Computed values

Crystal; Space group; Case; Functional; Remark; Result; experimental value
strontium hexafluorogermanate (SrGeF6); No. 148; electrons in the conduction band; HSE06 + spin-orbit coupling; -; "Seebeck coefficient at 900 K (doping 1e+18 per cm³) -573 μV/K; Seebeck coefficient at 900 K (doping 1e+19 per cm³) -376 μV/K; Seebeck coefficient at 900 K (doping 1e+20 per cm³) -188 μV/K"; -
TiTa2Ge2; No. 127; -; DFT-r2SCAN; -; states at the Fermi level 0.26 per eV per atom; -
Cu3MgO4; No. 25; -; r²SCAN+U; -; "electrons per atom (filled shells, Cu 3d) 9.2; band centre from the valence band top (filled shells, Cu 3d) -3.80 eV; electrons per atom (filled shells, O 2p) 5.3; band centre from the valence band top (filled shells, O 2p) -3.41 eV"; -
La2Ga3Al2; Cmcm; -; DFT-r2SCAN; -; "reflectance (450 nm) 58 %; reflectance (550 nm) 59 %; reflectance (633 nm) 60 %; reflectance (650 nm) 60 %"; -
La5Ru2Pt2; Cmce; -; DFT-r2SCAN; -; states at the Fermi level 0.68 per eV per atom; -
Sc8SiSe4S3; R-3m; -; DFT-r2SCAN; metallic, and in good metals electrons carry most of the heat; "bulk over shear modulus 1.61; longitudinal sound speed 6.24 km/s; transverse sound speed 3.64 km/s; mean sound speed 4.03 km/s; Debye temperature 447 K; minimum lattice thermal conductivity 1.0 W/(m K)"; -
Ba2MnGa2O6; No. 166; -; SevenNet-l3i5 (machine-learned potential); -; bulk modulus 71 GPa; -
VCrC2; R-3m; -; DFT-r2SCAN; -; "Young's modulus 490 GPa; Poisson ratio 0.21; density 5.93 g/cm³; hydrostatic bulk modulus 283 GPa; universal anisotropy index 0.04; bulk over shear modulus 1.40"; -
41.8Ta2O5·25.5HfO2·25.5ZrO2·7.1SiO2 glass; -; -; r²SCAN+rVV10; a learned potential made the glass; "mean Born charge (Hf) 5.25 e; mean Born charge (O) -2.44 e; mean Born charge (Si) 3.84 e; mean Born charge (Ta) 5.94 e; mean Born charge (Zr) 5.36 e"; -
Mn3Al2Si3O12; No. 230; -; r²SCAN+U; the magnetic order is undecided; net moment 0.00 μB per atom; -
beryllium selenide (BeSe); No. 136; hole-type charge carriers; r²SCAN + spin-orbit coupling; -; "highest power factor over relaxation time (with a coefficient of at least 100 microvolt per K, 300 K) 6.2 ×10¹⁰ W/(m K² s); highest power factor over relaxation time (with a coefficient of at least 100 microvolt per K, 600 K) 21 ×10¹⁰ W/(m K² s)"; -
LaY4LuO9; No. 8; -; r²SCAN+rVV10; -; "calculated widest gap near the Fermi level 4.293 eV; calculated gap between filled and empty levels 4.293 eV"; -
silver tantalate (AgTaO3); No. 161; -; DFT-PBEsol; -; volume 11.9 Å³ per atom; volume = 12.10 Å³/atom (diffraction)
rhombohedral samarium oxide fluoride; -; O on the F site; r²SCAN with HSE06 band edges; -; emission width at 300 K (electron capture at charge 0) 0.67 eV; -
V2Pt9Ag; P4/mmm; -; DFT-r2SCAN; -; states at the Fermi level 0.90 per eV per atom; -
GaB2P3; No. 156; -; vdW-DF3-opt2; -; bulk modulus 122 GPa; -
Ti2O(PO4)2; C2/m; -; DFT-r2SCAN; -; "mean phonon frequency (Ti) 316 cm-1; mean phonon frequency (P) 638 cm-1; mean phonon frequency (O) 510 cm-1"; -
CaAg5Mg; No. 119; -; PET-OMAD-S (machine-learned potential); -; "shear modulus (Hill average) 27.11 GPa; Young's modulus (Hill average) 72.33 GPa; elastic constant C11 109.3 GPa; elastic constant C12 62.58 GPa; elastic constant C13 44.78 GPa; elastic constant C33 131.4 GPa"; -
TaNi6Sn; No. 123; -; DFT-r2SCAN; -; "electrons per atom (filled shells, Ta 5d) 4.1; band centre from the Fermi level (filled shells, Ta 5d) -3.89 eV; electrons per atom (filled shells, Ni 3d) 8.9; band centre from the Fermi level (filled shells, Ni 3d) -2.39 eV; electrons per atom (filled shells, Sn 5s) 1.4; band centre from the Fermi level (filled shells, Sn 5s) -8.96 eV"; -
Cu2CdSiTe2Se2; No. 5; temperature: 300, mass of: Cd, mass: 200.6; Boltzmann equation in r²SCAN+rVV10, with Cd's mass set to 200.6; -; "share of the lattice thermal conductivity that is tunnelling between modes at 300 K by the Boltzmann equation in r2SCAN, with one element's mass changed 2.60 %; share of the heat-carrying phonons' scattering that is by four-phonon collisions at 300 K by the Boltzmann equation in r2SCAN, with one element's mass changed 15.5 %; free path beyond which half of the heat is carried at 300 K by the Boltzmann equation in r2SCAN, with one element's mass changed 129.7 nm; lattice thermal conductivity along a at 300 K by the Boltzmann equation in r2SCAN, with one element's mass changed 2.65 W/(m K); lattice thermal conductivity along b at 300 K by the Boltzmann equation in r2SCAN, with one element's mass changed 3.13 W/(m K); lattice thermal conductivity along c at 300 K by the Boltzmann equation in r2SCAN, with one element's mass changed 3.16 W/(m K)"; -
KNa3WO5; No. 12; hole-type charge carriers; r²SCAN + spin-orbit coupling; The holes are so heavy that they may hop rather than move in bands, which the calculation assumes; "Seebeck coefficient at 600 K (doping 1e+18 per cm³) 814 μV/K; Seebeck coefficient at 600 K (doping 1e+19 per cm³) 615 μV/K; Seebeck coefficient at 600 K (doping 1e+20 per cm³) 417 μV/K; Seebeck coefficient at 600 K (doping 1e+21 per cm³) 217 μV/K"; -
La2MgNiO6; No. 148; -; r²SCAN+U; -; "electronic permittivity 6.00; ionic permittivity 17.2; refractive index 2.45; birefringence 0.023; reflectance below the gap 0.177; electronic polarisability 17.0 Å³ per formula unit"; -
VZrPtS6; No. 156; in the HfZrPtS6 lattice; PBEsol+DMFT; -; "largest lasting moment of a d shell in the paramagnet 1.256 μB; largest instantaneous moment of a d shell 2.020 μB; mass enhancement of the quasiparticles 2.206"; -
Ag2HgSiS3Te; No. 8; -; DFT-PBEsol; without LO-TO splitting; top optical phonon 494 cm⁻¹; -